Task: estimate the r2SCAN+rVV10 result for monoclinic C₉H₆N₂O₃ (space group P2₁/c, #14).
Answer: effective hole mass parallel to a 3.8 m_0 and effective mass of holes in the b direction 24 m_0

Task: estimate the WC result for R-phase BiFeO₃ ((112̄0) in-plane biaxial strain of +2%).
Answer: maximum atom-resolved spin moment 3.492 μB
In the lab, unstrained BiFeO3 (rhombohedrally distorted perovskite, R3c) shows an ordered moment of 4.11 μB (single crystal, for Fe).